Task: estimate the HSE06 result for a neutral Va(P) center (site 5 of 7) in In3Ga2Al2P7 (R3m) (42-atom cell).
Answer: calculated width of the largest electronic gap close to EF 0.347 eV and calculated E_LUMO − E_HOMO 0.000 eV

Q: What does r2SCAN+rVV10 give for barium iron niobate (Fm-3m) (remark: not the ground state)?
A: The calculated width of the largest electronic gap close to EF is 1.027 eV and the calculated E_LUMO − E_HOMO is 1.027 eV.

Task: estimate the PBE0-1/3 result for Li2SiTeO6 (R3).
Answer: calculated width of the largest electronic gap close to EF 7.211 eV and calculated E_LUMO − E_HOMO 7.211 eV

Q: What does PBEsol give for Te substituting for P (4-fold site) in MgP2 (Cmce) (1 in 24)?
A: The calculated width of the largest electronic gap close to EF is 0.474 eV and the calculated E_LUMO − E_HOMO is 0.000 eV.

Q: What does r2SCAN+rVV10 give for a neutral S-on-Sn antisite (next to 3 S) in Sn2SSe (R3m) (28-atom cell)?
A: The calculated width of the largest electronic gap close to EF is 0.495 eV and the calculated E_LUMO − E_HOMO is 0.000 eV.

Q: What does SCAN+rVV10 give for ordered YOBr0.5I0.5 (P4mm)?
A: The calculated width of the largest electronic gap close to EF is 3.942 eV and the calculated E_LUMO − E_HOMO is 3.942 eV.

Task: estimate the DSH result for a Rh(Ga) center (site 2 of 2) in monoclinic gallium(III) sulfide (Cc) (1 in 12) (remark: doubtful).
Answer: calculated width of the largest electronic gap close to EF 1.603 eV
Experiment gives undoped Ga2S3 (Cc) a band gap of 3.2 eV.

Q: What does PBEsol give for a neutral Mg(Hf) center in MgY2HfO6 (R3) (40-atom cell)?
A: The calculated width of the largest electronic gap close to EF is 4.611 eV and the calculated E_LUMO − E_HOMO is 0.000 eV.

Q: What does PBEsol0 give for 4H-SiC (P63mc)?
A: The calculated width of the largest electronic gap close to EF is 3.830 eV and the calculated E_LUMO − E_HOMO is 3.830 eV.
When it is measured, the band gap is 3.26 eV (4H, indirect).

Q: What does HSE06 give for a neutral Se(Sb) center (3-fold site) in KSb2Se4 (P-1) (28-atom cell)?
A: The calculated width of the largest electronic gap close to EF is 0.618 eV and the calculated E_LUMO − E_HOMO is 0.000 eV.

Q: What does LDA give for a neutral S-on-Se antisite (site 3 of 3) in Zn2SSe (Pm) (24-atom cell)?
A: The calculated width of the largest electronic gap close to EF is 1.418 eV and the calculated E_LUMO − E_HOMO is 1.418 eV.

Task: estimate the GW (G0W0 from r2SCAN) result for a Zn(Ca) center in monoclinic CaGe2O5 (1 in 4).
Answer: calculated width of the largest electronic gap close to EF 4.890 eV and calculated E_LUMO − E_HOMO 4.890 eV

Task: estimate the r2SCAN result for Cl substituting for Br in CsBrF6 (R-3m) (1 in 4).
Answer: calculated width of the largest electronic gap close to EF 3.668 eV and calculated E_LUMO − E_HOMO 3.668 eV

Q: What does HSE06 give for In5Al3P2As6 (Cm)?
A: The calculated width of the largest electronic gap close to EF is 1.306 eV and the calculated E_LUMO − E_HOMO is 1.306 eV.

Q: What does HSE06 give for P substituting for O (site 2 of 2) in GeO2 (I-4) (1 in 24)?
A: The calculated width of the largest electronic gap close to EF is 2.839 eV, the calculated E_LUMO − E_HOMO is 2.839 eV, the cell spin magnetic moment is 1 Bohr magnetons and the max. atomic spin moment ms is 0.495 Bohr magnetons.
In experiments on undoped GeO2 (rutile, P42/mnm), the band gap is 4.68 eV.

Task: estimate the r2SCAN result for a Ni(Mg) center (site 2 of 2) in magnesium orthosilicate (P-3m1) (1 in 12).
Answer: calculated width of the largest electronic gap close to EF 3.410 eV and calculated E_LUMO − E_HOMO 3.410 eV
Measurements on undoped Mg2SiO4 (forsterite, Pnma) find a band gap of 8.4 eV (single crystal).

Task: estimate the HSE06 result for a Zr(In) center (site 2 of 3) in Ag3CuIn4Te8 (P-4) (1 in 8).
Answer: calculated width of the largest electronic gap close to EF 0.632 eV, calculated E_LUMO − E_HOMO 0.461 eV, cell spin magnetic moment 1 Bohr magnetons and max. atomic spin moment ms 0.636 Bohr magnetons

Q: What does r2SCANh give for a Hg(Tl) center in Li2TlI3 (P-4m2) (1 in 4) (remark: doubtful: a missing or small moment may come from starting with too little spin, or none)?
A: The calculated width of the largest electronic gap close to EF is 2.160 eV, the calculated E_LUMO − E_HOMO is 0.000 eV, the cell spin magnetic moment is 0.000 Bohr magnetons and the max. atomic spin moment ms is 0.000 Bohr magnetons.

Q: What does HSE06 give for a Ge(Al) center in Al2SiTe (I-42d) (1 in 16) (remark: doubtful)?
A: The calculated width of the largest electronic gap close to EF is 0.887 eV, the cell spin magnetic moment is 0.500 Bohr magnetons and the max. atomic spin moment ms is 0.096 Bohr magnetons.

Task: estimate the DSH result for a Br(F) center (site 3 of 4) in Ba2WO3F4 (Cc) (1 in 16).
Answer: calculated width of the largest electronic gap close to EF 5.820 eV and calculated E_LUMO − E_HOMO 5.820 eV

Q: What does HSE06 give for Cd3ZnS3Se (Amm2)?
A: The calculated width of the largest electronic gap close to EF is 1.811 eV and the calculated E_LUMO − E_HOMO is 1.811 eV.

Q: What does PBEsol give for an O(S) center (site 1 of 3) in LiBa2GaS4 (P21/m) (1 in 16)?
A: The calculated width of the largest electronic gap close to EF is 2.046 eV and the calculated E_LUMO − E_HOMO is 2.046 eV.
Experimentally, undoped LiBa2GaS4 (P21/m) has a band gap of 3.54 eV (diffuse reflectance).

Task: estimate the HSE06 result for Ca substituting for Na in Fr2NaAlCl6 (Fm-3m) (1 in 4).
Answer: calculated width of the largest electronic gap close to EF 5.117 eV and calculated E_LUMO − E_HOMO 0.000 eV

Q: What does DD-RSH-CAM give for a Pt(Zr) center in scheelite-type zirconium silicate (1 in 4)?
A: The calculated width of the largest electronic gap close to EF is 5.196 eV and the calculated E_LUMO − E_HOMO is 5.196 eV.
In the lab, undoped ZrSiO4 (phase not stated) shows a band gap of 6.5 eV (approximate).